Simulation summary

alpha-zinc phosphate, compare: elements
functional: DFT (LDA)
V_LDA: 12.03 Å³/atom
LDA formation energy: -2.218 eV atom⁻¹
measured: volume = 12.80 Å³/atom (diffraction); Zn3(PO4)2 (phase not stated): formation enthalpy = -2892 kJ/mol (298 K)